First-principles data

| Compound | Space group | Case | experiment | Method | Remark | Result |
|---|---|---|---|---|---|---|
| MgCdSi2Sb2As2 | C2 | - | - | PBEsol | - | shear modulus (Hill average) 24.53 GPa; Young's modulus (Hill average) 63.99 GPa; highest zone-centre vibration of the computed cell 358.2 cm⁻¹; energy of mixing from MgCdSi2As4 and MgCdSi2Sb4 in the I-4 structure 21.71 meV/atom; Poisson's ratio (Hill average) 0.304; longitudinal speed of sound in a polycrystal 4.354 km/s |
| HfSc3Ta4Ga4 | I4mm | -4.5% uniaxial deformation along [100] | - | PBEsol | - | volume 18 Å³ per atom |
| Ru(NH3)2(NO)Cl3 | P2_1/c | - | - | r2SCAN + SOC | - | valence spin splitting 0.00 meV; valence spin splitting coefficient α 0.00 eV Å; conduction spin splitting 0.00 meV; conduction spin splitting coefficient α 0.00 eV Å |
| InP(110) contacted by YSb | - | - | - | r2SCAN | - | interface energy -0.412 J/m² |
| LaAsTe(100) covered by tetragonal GeO2(101) | - | - | - | r2SCAN+rVV10 with HSE06 band edges | - | valence offset (film less substrate) -3.56 eV; conduction offset (film less substrate) -0.26 eV |
| CoMn5O12 | C2/m | - | - | r2SCAN+U+rVV10 | - | mean Bader basin volume (Co) 6.9 Å³; mean Bader basin volume (Mn) 6.8 Å³; mean Bader basin volume (O) 12.1 Å³ |
| Ag2ThBr6 | Pnnm | - | - | r2SCAN+rVV10 | - | calculated least direct gap 3.01 eV; calculated band gap with spin-orbit coupling 2.99 eV |
| Ca3Ta2O8 | C2/m | - | - | r2SCAN | doubtful: two programs disagree under PBEsol | electron effective mass 0.51 electron masses |
| LiSeO2F | P2_1/m | - | - | HSE06 | - | formation energy -1.5 eV per atom |
| C3H3O3N2Br | P2_1/m | - | - | r2SCAN+rVV10 | - | electron effective mass 6.00 electron masses |
| RbAu3Ga2(310) surface | Pnma | - | - | r2SCAN | - | work function 3.6 eV |
| ZnSnSbP | Cc | - | - | r2SCAN and r2SCAN+rVV10 | - | electronic permittivity 14.0; ionic permittivity 1.99; refractive index 3.75; birefringence 0.386; reflectance below the gap 0.335; electronic polarisability 20.4 Å³ per formula unit |
| CaScSn6 | P4/mmm | - | - | r2SCAN | - | mean Bader basin volume (Ca) 14.3 Å³; mean Bader basin volume (Sc) 13.5 Å³; mean Bader basin volume (Sn) 29.2 Å³ |
| Na2SnO3 | C2/c | - | band gap = 4.2 eV (powder, diffuse reflectance at room temperature) | GW (G0W0 from r2SCAN) | - | calculated band gap 5.3 eV |
| NiPd6Pt2 | C2/m | - | - | r2SCAN | - | site moments (Ni) 1.26 μB; site moments (Pt) 0.35 μB |
| Hf2FePdSb2 | I-42d | - | - | r2SCAN | - | energy above hull 0.0 meV/atom; cohesive energy 5.06 eV/atom; density 10.71 g/cm³; formation energy with spin-orbit coupling -0.625 eV/atom |
| baghdadite (Ca3ZrSi2O9) | - | niobium replacing zirconium | - | r2SCAN with HSE06 band edges | - | unpaired electrons (charge +1) 0.00; unpaired electrons (charge 0) 1; unpaired electrons (charge -1) 2; unpaired electrons (charge -2) 3 |
| LaMgGe2 | Pnma | - | - | r2SCAN | - | quadrupole coupling size (Mg) 2.48 MHz; highest NQR line (Mg) 0.703 MHz |
| palmierite-type Ba3Nb2O8 | - | - | - | WC | - | calculated smallest direct gap 4.596 eV |
| TiTa3O6 | R-3 | (11-20) surface, ending in O over O (out of TaO2), TaO (out of TaO2) and TaO, from the bulk band edges | - | HSE06 | - | surface ionization energy 5.5 eV |
| Sc4Sb2O | I4/mmm | - | - | r2SCAN | - | formation energy -1.6 eV per atom |
| Zr2NiP2 | P6_3/mmc | n-type carriers | - | HSE06 + SOC | - | Seebeck coefficient at 900 K (doping 1e+18 per cm³) -24 μV/K; Seebeck coefficient at 900 K (doping 1e+19 per cm³) -24 μV/K; Seebeck coefficient at 900 K (doping 1e+20 per cm³) -26 μV/K; Seebeck coefficient at 900 K (doping 1e+21 per cm³) -38 μV/K |
| Sc3IrSi3 | C2/m | - | - | r2SCAN | - | magnetic moment 0.0 μB per atom |
| CrAm2SbO7 | Imma | - | - | r2SCAN+U shifted to the HSE06 gap | - | refractive index at 589 nm (along a) 2.35; refractive index at 589 nm (along b) 2.25; refractive index at 589 nm (along c) 2.29 |
| MnRh6Cu | P4/mmm | - | - | r2SCAN | - | bulk modulus 230 GPa |
| La2FeZnC | P4/mmm | Ga substituting for Zn, 25% Ga | - | PBEsol | doubtful | density of states within about 0.4 eV of the Fermi level 0.701 states/eV per atom; net spin moment of the cell 0.084 μB; largest spin moment on one atom 1.158 μB |
| La2Pt3ZnAl4 | P-4m2 | - | - | r2SCAN | - | unscreened plasma energy of free electrons 4.22 eV; least unscreened plasma energy over polarisations 2.79 eV; lowest plasmon 14.13 eV; plasmonic quality −ε1/ε2 at 633 nm 0.48; sunlight absorbed by an opaque piece 38 %; daylight through a 10 nm film 33 % |
| rutile GeO2 | P42/mnm | Cl on O's site, in the growth that favours it most | - | r2SCAN with HSE06 band edges | further charges may be stable | formation energy with Fermi level in mid gap 3.10 eV |
| LiMg2InSb4 | Pc | - | - | r2SCANh | - | volume 29 Å³ per atom |
| ordered Al0.25In0.75P0.5As0.25Sb0.25 | P1 | - | - | PBEsol+D3 | doubtful: it includes the strain energy of another functional's geometry | energy of mixing from In4P2AsSb and Al4P2AsSb in the I-4 structure -0.351 meV/atom |
| SrBrI | C2/m | - | - | vdW-DF | - | volume 42 Å³ per atom |
| RuPt(0001) surface | R-3m | slab: large | - | RPBE | - | adsorption energy of H by RPBE -0.01 eV |